Formula, Symmetry, System, Functional, Remark, Result, experiment
AlBNAs, R3m, -, PET-OMAD-S (machine-learned potential), -, entropy at 298.15 K 57.48 J/(mol K), -
CaGa intermetallic, Cmcm, -, "PET-MAD corrected by r2SCAN, by thermodynamic integration", -, heat of fusion by a potential corrected by DFT 28.4 kJ/mol; change of volume on melting by a potential corrected by DFT 4.2 %; melting point 1111 K, -
bcc W, -, -, DFT (PBEsol), -, mean linear thermal expansion coefficient at 300 K 4.347 10⁻⁶/K; mean Grüneisen parameter at 300 K 1.683; heat capacity at constant pressure at 300 K 24.17 J/(mol K); entropy at 298.15 K 32.89 J/(mol K), "linear thermal expansion coefficient 4.5 10⁻⁶/K (α, bcc), Grüneisen parameter 1.62 (bcc), heat capacity 24.8 J/(mol K) (bcc, 298 K), standard entropy 33 J/(mol K) (cubic)"
sodium mercury aluminum bromide (NaHg2AlBr6), P1, -, "a learned potential, harmonic, at constant volume, on a structure that the potential relaxed and DFT didn't", -, harmonic heat capacity at 298 K by a learned potential 238 J/(mol K), -
thallium yttrium copper selenide (Tl2YCuSe3), R3m, element: Cu, "PET-OMAD, harmonic (on a structure that the potential relaxed and DFT didn't)", -, ratio of the lowest phonon gap's upper edge to its lower (1 if there is no gap) by a learned potential 1; zero-point energy by a learned potential 18.9 meV per atom; vibrational entropy at 298 K by a learned potential 336.0 J/(mol K); harmonic heat capacity at 298 K by a learned potential 170.1 J/(mol K); mean frequency of Cu's vibrations by a learned potential 117 cm⁻¹; root-mean-square displacement of Cu along one axis at 298 K by a learned potential 0.146 Å, -
sodium strontium lead oxide (Na2Sr2PbO5), C2, -, "a learned potential, quasi-harmonic to first order, at constant pressure, on a structure that the potential relaxed and DFT didn't", -, heat capacity at constant pressure at 300 K by a learned potential 218 J/(mol K), -
hafnium scandium cobalt silicide (HfScCo4Si4), Cmmm, -, PET-OMAD-S (machine-learned potential), -, mean linear thermal expansion coefficient at 300 K 8.075 10⁻⁶/K; mean Grüneisen parameter at 300 K 1.589; heat capacity at constant pressure at 300 K 214.2 J/(mol K); entropy at 298.15 K 227.8 J/(mol K), -
zinc-blende AlN, -, -, DFT (PBEsol), -, mean linear thermal expansion coefficient at 300 K 3.082 10⁻⁶/K; mean Grüneisen parameter at 300 K 0.773; heat capacity at constant pressure at 300 K 30.58 J/(mol K); entropy at 298.15 K 20.62 J/(mol K), "AlN (P63mc): linear thermal expansion coefficient 4.2 10⁻⁶/K (293 to 473 K), standard entropy 20.8 J/(mol K) (298 K); AlN (wurtzite, P63mc): heat capacity 30.1 J/(mol K) (298 K)"
ordered K1.75Na0.25S, P-43m, -, PET-OMAD-S (machine-learned potential), -, mean linear thermal expansion coefficient at 300 K 29.66 10⁻⁶/K; mean Grüneisen parameter at 300 K 1.473; heat capacity at constant pressure at 300 K 75.15 J/(mol K); entropy at 298.15 K 118.20 J/(mol K), -
L12 ScAl3, -, -, DFT (PBEsol), -, lowest optical phonon at the zone centre (negative if imaginary) 241.1 cm⁻¹; mean linear thermal expansion coefficient at 300 K 12.53 10⁻⁶/K; mean Grüneisen parameter at 300 K 1.564; heat capacity at constant pressure at 300 K 91.08 J/(mol K); entropy at 298.15 K 93.36 J/(mol K), "linear thermal expansion coefficient 16 10⁻⁶/K (polycrystal, 298 to 1173 K, push-rod dilatometry)"
LuY2Tc, Pnma, -, "a learned potential, quasi-harmonic to first order, at constant pressure, on a structure that the potential relaxed and DFT didn't", -, heat capacity at constant pressure at 300 K by a learned potential 98.0 J/(mol K), -
yttrium lutetium nickel antimonide (YLu3Ni4Sb4), P-43m, -, DFT (PBEsol), -, mean linear thermal expansion coefficient at 300 K 10.34 10⁻⁶/K; mean Grüneisen parameter at 300 K 1.652; heat capacity at constant pressure at 300 K 290.4 J/(mol K); entropy at 298.15 K 422.4 J/(mol K), -
KLiTe, P4/nmm, -, DFT (PBEsol), -, lowest optical phonon at the zone centre (negative if imaginary) 68.44 cm⁻¹; mean linear thermal expansion coefficient at 300 K 29.03 10⁻⁶/K; thermal expansion coefficient across the c axis at 300 K 29.90 10⁻⁶/K; thermal expansion coefficient along the c axis at 300 K 27.28 10⁻⁶/K; mean Grüneisen parameter at 300 K 1.377; heat capacity at constant pressure at 300 K 72.90 J/(mol K), -
Al2VO4(PO4), C2, -, "r2SCAN+U, harmonic, at constant volume", -, harmonic heat capacity at 298 K by r2SCAN+U 192 J/(mol K), -
barium palladium phosphide (BaPd2P2), I4/mmm, -, PET-OMAD-S (machine-learned potential), -, lowest optical phonon at the zone centre (negative if imaginary) 61.58 cm⁻¹; mean linear thermal expansion coefficient at 300 K 17.11 10⁻⁶/K; mean Grüneisen parameter at 300 K 2.519; heat capacity at constant pressure at 300 K 122.75 J/(mol K); entropy at 298.15 K 185.40 J/(mol K), -
rock-salt PbTe, Fm-3m, -, DFT (PBEsol), -, mean linear thermal expansion coefficient at 300 K 18.71 10⁻⁶/K; heat capacity at constant pressure at 300 K 51.10 J/(mol K); entropy at 298.15 K 109.10 J/(mol K), "linear thermal expansion coefficient 19.8 10⁻⁶/K (cubic, 300 K), heat capacity 50.5 J/(mol K) (298 K), standard entropy 110 J/(mol K) (298 K)"
Pd, Fm-3m, -, DFT (PBEsol), -, mean linear thermal expansion coefficient at 300 K 10.27 10⁻⁶/K; mean Grüneisen parameter at 300 K 2.233; heat capacity at constant pressure at 300 K 25.59 J/(mol K); entropy at 298.15 K 35.71 J/(mol K), "linear thermal expansion coefficient 11.9 10⁻⁶/K (273 to 373 K, mean coefficient), Grüneisen parameter 2.23 (derived from expansion, compressibility and heat capacity), heat capacity 26 J/(mol K) (300 K), standard entropy 37.8 J/(mol K) (298 K)"
layered LiRhO2, -, -, PET-OMAD-S (machine-learned potential), -, entropy at 298.15 K 69.84 J/(mol K), -
Lu3InC, Pm-3m, -, DFT (PBEsol), -, lowest optical phonon at the zone centre (negative if imaginary) 83.01 cm⁻¹; mean linear thermal expansion coefficient at 300 K 7.900 10⁻⁶/K; mean Grüneisen parameter at 300 K 1.231; heat capacity at constant pressure at 300 K 115.75 J/(mol K); entropy at 298.15 K 185.40 J/(mol K), -
rock-salt NaH, -, -, DFT (PBEsol), doubtful, mean linear thermal expansion coefficient at 300 K 34.83 10⁻⁶/K; mean Grüneisen parameter at 300 K 1.224; heat capacity at constant pressure at 300 K 35.58 J/(mol K); entropy at 298.15 K 37.98 J/(mol K), "linear thermal expansion coefficient 64 10⁻⁶/K (295 K, quoted from Handbook of Physical Quantities), heat capacity 36.4 J/(mol K) (298.15 K, evaluated compilation), standard entropy 40 J/(mol K) (cubic, 298 K)"
CuAu-ordered AlGaAs2, P-4m2, -, DFT (PBEsol), -, mean linear thermal expansion coefficient at 300 K 4.931 10⁻⁶/K; mean Grüneisen parameter at 300 K 0.636; heat capacity at constant pressure at 300 K 90.88 J/(mol K); entropy at 298.15 K 121.56 J/(mol K), -
ordered CaTe0.75Se0.25, Pm-3m, -, PET-OMAD-S (machine-learned potential), -, mean linear thermal expansion coefficient at 300 K 21.97 10⁻⁶/K; mean Grüneisen parameter at 300 K 1.905; heat capacity at constant pressure at 300 K 49.90 J/(mol K); entropy at 298.15 K 79.42 J/(mol K), -
yttrium boride (YB6), Pm-3m, "element: Y, at: X", "r2SCAN, harmonic", -, ratio of the lowest phonon gap's upper edge to its lower (1 if there is no gap) by r2SCAN 1.52; zero-point energy by r2SCAN 113.0 meV per atom; vibrational entropy at 298 K by r2SCAN 98.7 J/(mol K); harmonic heat capacity at 298 K by r2SCAN 94.5 J/(mol K); lowest phonon at X (negative if imaginary) by r2SCAN 10 cm⁻¹; mean frequency of Y's vibrations by r2SCAN 59 cm⁻¹, "Y0.142857B0.857143 (alloy, Pm-3m): standard entropy 13.5 J/(mol K) (300 K, relaxation and adiabatic calorimetry)"
rock-salt RbI, -, -, DFT (PBEsol), -, mean linear thermal expansion coefficient at 300 K 41.64 10⁻⁶/K; mean Grüneisen parameter at 300 K 1.625; heat capacity at constant pressure at 300 K 52.56 J/(mol K); entropy at 298.15 K 118.26 J/(mol K), "linear thermal expansion coefficient 39 10⁻⁶/K (rocksalt, 293 K), Grüneisen parameter 1.51 (NaCl structure, 298 K, thermal expansion data), heat capacity 12.38 cal/(mol K) (298 K), standard entropy 118.11 J/(mol K) (298 K)"